| Crystal | Space group | Case | Method | Result | experiment |
|---|---|---|---|---|---|
| Ag₃SeF₂ | Immm | - | r2SCAN meta-GGA | energy above hull (E_hull) 0.0 meV per atom; cohesive energy of the solid 3.00 eV per atom; N(E_F) 0.24 per eV per atom; bare Sommerfeld coefficient 3.42 mJ/(mol K²); density 7.28 g/cm3 | - |
| Ta₆RhSb | Pm3̄ | - | r2SCAN meta-GGA | energy above hull (E_hull) 91 meV per atom; cohesive energy of the solid 7.14 eV per atom; N(E_F) 1.15 per eV per atom; bare Sommerfeld coefficient 21.60 mJ/(mol K²); density 15.34 g/cm3; DFT+SOC formation energy -0.183 eV per atom | - |
| BaRhSi2 | Cmcm | - | r2SCAN meta-GGA | energy above hull (E_hull) 54 meV per atom; cohesive energy of the solid 4.92 eV per atom; N(E_F) 0.36 per eV per atom; bare Sommerfeld coefficient 3.36 mJ/(mol K²); density 5.68 g/cm3 | - |
| PtCu₅Ga₂ | Pbam | - | r2SCAN meta-GGA | energy above hull (E_hull) 24 meV per atom; cohesive energy of the solid 4.07 eV per atom; N(E_F) 0.31 per eV per atom; bare Sommerfeld coefficient 5.84 mJ/(mol K²); density 10.68 g/cm3; DFT+SOC formation energy -0.206 eV per atom | - |
| Mg₅HfPd₄ | P4/mmm | - | r2SCAN meta-GGA | energy above hull (E_hull) 75 meV per atom; cohesive energy of the solid 3.66 eV per atom; N(E_F) 0.41 per eV per atom; bare Sommerfeld coefficient 9.7 mJ/(mol K²); density 7.12 g/cm3; DFT+SOC formation energy -0.528 eV per atom | - |
| Y₃RuGe₃ | C2/m | - | r2SCAN meta-GGA | energy above hull (E_hull) 0.0 meV per atom; cohesive energy of the solid 5.24 eV per atom; N(E_F) 0.42 per eV per atom; bare Sommerfeld coefficient 6.93 mJ/(mol K²); density 6.54 g/cm3 | - |
| K₂(OH)Br | P2₁/m | - | r2SCAN meta-GGA | isochoric molar heat capacity at 50 K 44.0 J/(mol K); isochoric molar heat capacity at 100 K 75.0 J/(mol K); isochoric molar heat capacity at 200 K 96.5 J/(mol K); isochoric molar heat capacity at 298 K 105.0 J/(mol K); isochoric molar heat capacity at 600 K 113.0 J/(mol K); isochoric molar heat capacity at 1000 K 116.0 J/(mol K) | - |
| ZnRu₂O₆ | P321 | - | r2SCAN meta-GGA | phonon entropy at 50 K 5.4 J/(mol K); phonon entropy at 100 K 27.0 J/(mol K); phonon entropy at 200 K 90.0 J/(mol K); phonon entropy at 298 K 149.4 J/(mol K); phonon entropy at 600 K 283.5 J/(mol K); phonon entropy at 1000 K 392.4 J/(mol K) | - |
| rock-salt SnAs | - | - | r2SCAN meta-GGA | energy above hull (E_hull) 29 meV per atom; cohesive energy of the solid 3.11 eV per atom; N(E_F) 0.31 per eV per atom; bare Sommerfeld coefficient 1.44 mJ/(mol K²); density 6.77 g/cm3; DFT+SOC formation energy -0.042 eV per atom | Sommerfeld coefficient = 2.66 mJ/(mol K²) (from 0.4 to 6 K, by thermal relaxation calorimetry, on a crystal) |
| Ba₉Sn₃N₂ | P3̄m1 | - | r2SCAN meta-GGA | energy above hull (E_hull) 0.0 meV per atom; cohesive energy of the solid 3.44 eV per atom; N(E_F) 0.17 per eV per atom; bare Sommerfeld coefficient 5.5 mJ/(mol K²); density 5.26 g/cm3; DFT+SOC formation energy -0.753 eV per atom | - |
| AgTa3O8 | Ibam | - | r2SCAN meta-GGA | phonon entropy at 50 K 24 J/(mol K); phonon entropy at 100 K 74 J/(mol K); phonon entropy at 200 K 172 J/(mol K); phonon entropy at 298 K 254 J/(mol K); phonon entropy at 600 K 432 J/(mol K); phonon entropy at 1000 K 576 J/(mol K) | - |
| BiVS₂ | P1̄ | - | r2SCAN meta-GGA | energy above hull (E_hull) 53 meV per atom; cohesive energy of the solid 4.04 eV per atom; N(E_F) 0.27 per eV per atom; bare Sommerfeld coefficient 2.56 mJ/(mol K²); density 6.17 g/cm3; DFT+SOC formation energy -0.809 eV per atom | - |
| WNi₂Pd₅ | Pbam | - | r2SCAN meta-GGA | energy above hull (E_hull) 75 meV per atom; cohesive energy of the solid 4.74 eV per atom; N(E_F) 0.57 per eV per atom; bare Sommerfeld coefficient 10.72 mJ/(mol K²); density 12.46 g/cm3; DFT+SOC formation energy -0.012 eV per atom | - |
| La₄RhAl | F4̄3m | - | r2SCAN meta-GGA | energy above hull (E_hull) 7 meV per atom; cohesive energy of the solid 4.60 eV per atom; N(E_F) 0.93 per eV per atom; bare Sommerfeld coefficient 13.14 mJ/(mol K²); density 6.47 g/cm3 | - |
| Pa₃Pu₂O₉ | I4̄m2 | - | r2SCAN+U | energy above hull (E_hull) 28 meV per atom; N(E_F) 0.28 per eV per atom; bare Sommerfeld coefficient 9.2 mJ/(mol K²); density 10.77 g/cm3; density of states at the Fermi level with spin-orbit coupling 0.60 per eV per atom | - |
| VSnS₃Se | P3m1 | - | PBEsol+DMFT | electronic specific-heat coefficient γ 20.820 mJ/(mol K²) | - |
| Rh2CuGe | Fm-3m | - | PBEsol+DMFT | electronic specific-heat coefficient γ 4.120 mJ/(mol K²) | - |
| Ba₂Zr₃O₈ | C2/m | - | r2SCAN meta-GGA | phonon entropy at 50 K 26 J/(mol K); phonon entropy at 100 K 82 J/(mol K); phonon entropy at 200 K 196 J/(mol K); phonon entropy at 298 K 291 J/(mol K); phonon entropy at 600 K 493 J/(mol K); phonon entropy at 1000 K 651 J/(mol K) | - |
| K₂Sb₄O₁₁ | C2/m | - | r2SCAN meta-GGA | isochoric molar heat capacity at 50 K 70 J/(mol K); isochoric molar heat capacity at 100 K 144 J/(mol K); isochoric molar heat capacity at 200 K 253 J/(mol K); isochoric molar heat capacity at 298 K 318 J/(mol K); isochoric molar heat capacity at 600 K 389 J/(mol K); isochoric molar heat capacity at 1000 K 411 J/(mol K) | - |
| Sr₄Ag₃Ge | Pmm2 | - | r2SCAN meta-GGA | energy above hull (E_hull) 59 meV per atom; cohesive energy of the solid 2.82 eV per atom; N(E_F) 0.64 per eV per atom; bare Sommerfeld coefficient 12.00 mJ/(mol K²); density 4.97 g/cm3 | - |
| Cs₃Er₂Br₉ | R3̄c | - | r2SCAN+rVV10 | phonon entropy at 50 K 178 J/(mol K); phonon entropy at 100 K 360 J/(mol K); phonon entropy at 200 K 581 J/(mol K); phonon entropy at 298 K 717 J/(mol K); phonon entropy at 600 K 958 J/(mol K); phonon entropy at 1000 K 1135 J/(mol K) | - |
| W₆AlSi | Pm3̄ | - | r2SCAN meta-GGA | energy above hull (E_hull) 22 meV per atom; cohesive energy of the solid 7.09 eV per atom; N(E_F) 0.43 per eV per atom; bare Sommerfeld coefficient 8.16 mJ/(mol K²); density 15.93 g/cm3; DFT+SOC formation energy -0.059 eV per atom | - |
| CeThPu₂N₄ | P2/m | - | r2SCAN meta-GGA | energy above hull (E_hull) 0.0 meV per atom; cohesive energy of the solid 6.11 eV per atom; N(E_F) 0.27 per eV per atom; bare Sommerfeld coefficient 5.04 mJ/(mol K²); density 11.79 g/cm3; DFT+SOC formation energy -1.674 eV per atom | - |
| Pd₂S₃ | R3̄m | - | PBEsol+DMFT | electronic specific-heat coefficient γ 7.340 mJ/(mol K²) | - |
| CeGdSi₂I₂ | P3m1 | - | r2SCAN+rVV10 | energy above hull (E_hull) 3 meV per atom; cohesive energy of the solid 4.70 eV per atom; N(E_F) 0.38 per eV per atom; bare Sommerfeld coefficient 5.46 mJ/(mol K²); density 5.88 g/cm3; DFT+SOC formation energy -1.165 eV per atom | - |
| Mo₅As₄ | I4/m | - | r2SCAN meta-GGA | phonon entropy at 50 K 14.4 J/(mol K); phonon entropy at 100 K 68.4 J/(mol K); phonon entropy at 200 K 178.2 J/(mol K); phonon entropy at 298 K 258.3 J/(mol K); phonon entropy at 600 K 408.6 J/(mol K); phonon entropy at 1000 K 521.1 J/(mol K) | - |
| Co₃Al₂B₂ | Cmmm | - | PBEsol+DMFT | electronic specific-heat coefficient γ 13.517 mJ/(mol K²) | - |
| Sr₂Pt₄Al₅ | Fmmm | - | r2SCAN meta-GGA | energy above hull (E_hull) 91 meV per atom; cohesive energy of the solid 4.97 eV per atom; N(E_F) 0.35 per eV per atom; bare Sommerfeld coefficient 8.9 mJ/(mol K²); density 7.89 g/cm3; DFT+SOC formation energy -0.922 eV per atom | - |
| ScAuGe | P6₃mc | - | r2SCAN meta-GGA | isochoric molar heat capacity at 50 K 26.1 J/(mol K); isochoric molar heat capacity at 100 K 51.0 J/(mol K); isochoric molar heat capacity at 200 K 67.2 J/(mol K); isochoric molar heat capacity at 298 K 71.1 J/(mol K); isochoric molar heat capacity at 600 K 73.8 J/(mol K); isochoric molar heat capacity at 1000 K 74.4 J/(mol K) | - |
| LaRhAl4 | Pmma | - | r2SCAN meta-GGA | energy above hull (E_hull) 22 meV per atom; cohesive energy of the solid 4.69 eV per atom; N(E_F) 0.22 per eV per atom; bare Sommerfeld coefficient 3.12 mJ/(mol K²); density 5.06 g/cm3 | - |
| BaCu4P2 | Cmmm | - | r2SCAN meta-GGA | energy above hull (E_hull) 0.0 meV per atom; cohesive energy of the solid 3.97 eV per atom; N(E_F) 0.38 per eV per atom; bare Sommerfeld coefficient 6.30 mJ/(mol K²); density 6.21 g/cm3 | - |
| La2Rh4Si4ON | P4/nmm | 2 + 2 superlattice | PBEsol+DMFT | electronic specific-heat coefficient γ 11.75 mJ/(mol K²) | - |